Computed values

YCo2SiP (I4mm) | mBEEF | atomic volume 13.9 Å^3/atom
SrHg₂F₈ (I-4) | r²SCAN | atomic volume 14.8 Å^3/atom
Sr₄AsBr₅ (C2/m) | r²SCAN+rVV10 | atomic volume 35.4 Å^3/atom
Al₂Si₂O₇ (P-1) | HSE06 | atomic volume 10.4 Å^3/atom
Ca₃Mg₃In₈ (Immm) | r²SCAN | atomic volume 25.9 Å^3/atom
Ti₃TaAl₂C₂ (P3m1), +1.5% equibiaxial strain in (10-10) | PBEsol | atomic volume 14.0 Å^3/atom
Sr₄CaCu (P4/mmm) | HSEsol | atomic volume 42.5 Å^3/atom
W₂TiMoS₈ (P3m1) | rev-vdW-DF2 | atomic volume 18.2 Å^3/atom
Ga₂AlN₃ (I-4m2), at 10 GPa | PET-OMAD-S (machine-learned potential) | atomic volume 10.6 Å^3/atom
ZnVF6 (R-3m) | PBEsol | atomic volume 10.8 Å^3/atom
CsRbO₂ (C2/c) | r²SCAN | atomic volume 24.3 Å^3/atom
VSe (P6₃/mmc), +2% equibiaxial strain in (0001) | PET-OMat-S (machine-learned potential) (remark: not the ground state) | atomic volume 18.5 Å^3/atom; vs lab value: unstrained VSe (P63/mmc): volume = 16.59 Å³/atom (diffraction)
Hf₂CO (P4/nmm) | LAK (remark: doubtful: it relaxed to a cell whose proportions differ from the given one's by over 8%) | atomic volume 13.0 Å^3/atom
ScZr₄Ru (C2/m) | r²SCAN | atomic volume 21.2 Å^3/atom
RbCa₂TaO₅ (Immm) | SevenNet-l3i5 (machine-learned potential) | atomic volume 15.1 Å^3/atom
RbMg3AuTe4 (R-3m) | HSEsol | atomic volume 34.5 Å^3/atom
Ba₂SrFeO₆ (Fm-3m) | PBEsol | atomic volume 14.6 Å^3/atom
Cu₂ZnGeS₂Te₂ (Fmm2), at 4 GPa | mBEEF | atomic volume 21.5 Å^3/atom
Nb₂PtAl₃ (Cmmm), -1% equibiaxial strain in (001) | PET-OMAD-S (machine-learned potential) | atomic volume 15.5 Å^3/atom
Ce3O4Br (Cmcm) | r²SCAN+U | atomic volume 20.2 Å^3/atom
BaSm₂ZnO₅ (Pnma) | r²SCANh | atomic volume 14.5 Å^3/atom; vs lab value: volume = 14.59 Å³/atom (diffraction)
K₂DyPuO₆ (Fm-3m) | r²SCAN | atomic volume 15.3 Å^3/atom
Ti₂CuGe (P4/mmm), +0.5% equibiaxial strain in (001) | PBEsol | atomic volume 14.4 Å^3/atom
C₄H₉PO₄S (Pc) | MACE-MPA-0+D3(BJ) (machine-learned potential) | atomic volume 11.2 Å^3/atom
TiV₃O₉ (Cc) | r²SCAN+U | atomic volume 15.4 Å^3/atom
CdPa2PuO8 (I-4m2) | r²SCAN | atomic volume 13.0 Å^3/atom
AgZn₂Ga (R3m) | HSE06 | atomic volume 16.5 Å^3/atom
Li₂Sn₂Te₃ (R-3m) | HSE06+D3 | atomic volume 26.7 Å^3/atom
alpha-TeO₂ (P4₁2₁2) | PBE | atomic volume 15.9 Å^3/atom; vs lab value: volume = 14.70 Å³/atom (diffraction)
Li5PS (P4/mmm) | MS0 | atomic volume 13.6 Å^3/atom
SiCl₃At (Pmn2₁) | r²SCAN+D3(BJ) | atomic volume 34.0 Å^3/atom
Na₃HfNbSi₃O₁₂ (Cc) | r²SCAN | atomic volume 13.0 Å^3/atom